r2SCAN+U predicts that Co₂Ba₂O₅ [C2/c] has a computed smallest direct gap of 1.86 eV.

r2SCAN predicts that LuNaSi [F4̄3m] has a computed smallest direct gap of 0.83 eV.

In experiments on HgIn2Se4 (I-4), the band gap is 1.58 eV (experimental column of Table 2). HSE06 predicts that HgIn2Se4 [I-4] has a computed smallest direct gap of 1.45 eV.

r2SCAN+D3 predicts that S₂OF₆C [P1] has a computed smallest direct gap of 2.96 eV.

HSE06 predicts that platinum(II) sulfate (PtSO₄) [C2/c] has a computed smallest direct gap of 3.66 eV.

r2SCAN0 gives Si₂O₇S [C2] a computed smallest direct gap of 9.16 eV, a crystal density of 2.58 g/cc and an energy relative to the most stable decomposition products of -31 meV atom⁻¹.

PBE+U gives VMnNaO₄ [Cc] a computed smallest direct gap of 2.88 eV.

HSE06 gives Zn₂K₂Te₃ [Amm2] a computed smallest direct gap of 2.56 eV.

HSE06 gives Mg2HfZrN4 [R-3m] a computed smallest direct gap of 2.91 eV, a crystal density of 6.89 g/cc and an energy relative to the most stable decomposition products of 13 meV atom⁻¹.

HSE06 gives SrKAs [P6̄2m] a computed smallest direct gap of 0.97 eV.

HSE06 predicts that Sr3Au2O6 [Amm2] has a computed smallest direct gap of 3.46 eV.

HSE06 gives K2MgF4 [I4/mmm] a computed smallest direct gap of 8.99 eV.

In experiments on Cu3HoS3 (trigonal, P-3), the band gap is 1.65 eV (conductivity). r2SCAN+rVV10 gives Cu₃HoS₃ [R3̄] (remark: 4f levels left out) a computed smallest direct gap of 1.76 eV.

r2SCAN+rVV10 predicts that Tl₄Sn₂SiO₁₁P₂ [P2₁] has a computed smallest direct gap of 2.67 eV.

PBE gives AuPdCs₃ [Pnma] a computed smallest direct gap of 0.35 eV.

HSE06 predicts that BeLiRbF₄ [P31c] has a computed smallest direct gap of 9.16 eV.

HSE06 gives NbKSiO₅ [P4₁] a computed smallest direct gap of 4.88 eV.

Measurements on GaInO3 (β-Ga2O3 type, C2/m) find a band gap of 3.3 eV (approximate). HSE06 predicts that GaInO₃ [Ibca] has a computed smallest direct gap of 3.13 eV.

In the lab, CdSe (F-43m) shows a band gap of 1.7 eV (zincblende, 300 K). HSE06 gives sphalerite-type cadmium(II) selenide a computed smallest direct gap of 1.49 eV.

In experiments on LaCoO3 (R-3c), the band gap is 0.3 eV (at an unstated temperature, by optical conductivity). r2SCAN predicts that lanthanum cobaltate (LaCoO₃) [Pnma] has a computed smallest direct gap of 0.52 eV.

As measured, RbAuO2 (Cmcm) has a density of 6.2 g/cm³ (KCuO2 type, X-ray diffraction). r2SCANh gives RbAuO2 [Cmcm] a computed smallest direct gap of 3.36 eV and a crystal density of 6.08 g/cc.

HSE06 predicts that disodium hexachloropalladate (Na₂PdCl₆) [R3̄] has a computed smallest direct gap of 2.72 eV.

HSE06 predicts that Ce₂SbON [I4̄m2] has a computed smallest direct gap of 0.30 eV.

r2SCANh predicts that barium metaantimonate (BaSb₂O₆) [P3̄1m] has a computed smallest direct gap of 4.87 eV, a crystal density of 5.61 g/cc and an energy relative to the most stable decomposition products of -156 meV atom⁻¹.